When La$_{5}$AgTe$_{8}$ [I-4, tetragonal] is calculated with r²SCAN+rVV10, the EFG V$_{zz}$ (Ag) is 5.84 ×10²¹ V/m² and the EFG asymmetry (Ag) is 0.00.
We ran r²SCAN on LaSO [Cmce] (-1.2% biaxial strain in the (010) plane) and found that its lattice parameter a is 13.10 angstrom, its cell length b is 5.997 angstrom, its lattice constant c is 5.868 angstrom, its crystallographic density D$_{x}$ is 5.389 g/cc, its ⟨d$_{NN}$⟩ is 2.281 angstrom and its shortest S–neighbor distance in the first coordination shell is 2.088 angstrom. When LaSO (Cmce) is measured, a = 13.215, b = 5.943, c = 5.938 Å (diffraction, on the paper's own axes).
When MgBeHg$_{2}$Te$_{4}$ [I-42m, tetragonal] is calculated with LDA, the heat of formation is -0.33 eV per atom.
We ran r²SCAN+rVV10 on AsIF3 [Pc] and found that its unsigned quadrupole coupling constant (QCC) of I is 1568 MHz and its highest I NQR frequency is 461 MHz.
We ran r²SCAN on Ta$_{3}$Cr$_{2}$Ru [P4/mmm, tetragonal] and found that its density of states at the Fermi level with spin-orbit coupling is 0.42 per eV per atom and its cohesive energy E$_{c}$ including the spin-orbit interaction is 6.12 eV per atom.
We ran PBEsol on Sr$_{2}$BiSbO$_{6}$ [R-3, rhombohedral] (P = 4 GPa) and found that its average electron effective mass is 0.49 m0.
We ran r²SCAN+rVV10 on the rhombohedral Ga$_{2}$O$_{3}$(0001)/hexagonal BN(0001) interface and found that its ideal work of separation is 0.543 J m⁻², its d$_{min}$ (film–substrate) is 2.58 angstrom and its interface dipole potential step ΔV is 1.35 eV.
When p-type conduction in B8 magnesium telluride is calculated with r²SCAN+SOC (remark: The undoped crystal's own electrons and holes change the coefficient by 10 μV/K or more up to 10¹⁸ per cm³ at 900 K, and the second set's often at heavier doping and lower temperature too. Those values hang on the gap, and on giving electrons and holes the same relaxation time. r2SCAN usually makes a gap too narrow. HSE06 gives these bands a gap of 1.24 eV), the 600 K Seebeck coefficient when doped to 1e+18 carriers per cubic centimeter is 597 μV K⁻¹, the 600 K Seebeck coefficient when doped to 1e+19 carriers per cubic centimeter is 400 μV K⁻¹, the 600 K Seebeck coefficient when doped to 1e+20 carriers per cubic centimeter is 217 μV K⁻¹ and the 600 K Seebeck coefficient when doped to 1e+21 carriers per cubic centimeter is 80 μV K⁻¹.